Calculated properties

Task: estimate the PBEsol result for Ta7NbPt4 in I4mm.
Answer: formation energy -0.43 eV atom⁻¹

Q: What does r²SCAN+rVV10 give for CsSn2Br5 in I4/mcm, No. 140?
A: The formation energy is -1.18 eV atom⁻¹.

Task: estimate the r2SCAN result for Na2Ru3O8 in C2/m.
Answer: formation energy -1.30 eV atom⁻¹

Task: estimate the r2SCAN result for Sr3InGe3 in C2/m, No. 12.
Answer: formation energy -0.63 eV atom⁻¹

Task: estimate the r2SCAN result for rocksalt scandium phosphide.
Answer: formation energy -1.69 eV atom⁻¹
Measurements on it find a formation enthalpy of -343 kJ/mol (298 K, Knudsen effusion at 1767-2209 K).

Task: estimate the r2SCAN result for CaCrTeO6 in P-31c, No. 163.
Answer: formation energy -2.05 eV atom⁻¹

Task: estimate the BEEF-vdW result for Ti3Mo3CN2 in P31m, No. 157 (remark: doubtful: it includes the strain energy of another functional's geometry).
Answer: formation energy -0.70 eV atom⁻¹

Q: What does r2SCAN give for Co6Sn4B in P6_3/mmc, No. 194?
A: The formation energy is 0.02 eV atom⁻¹.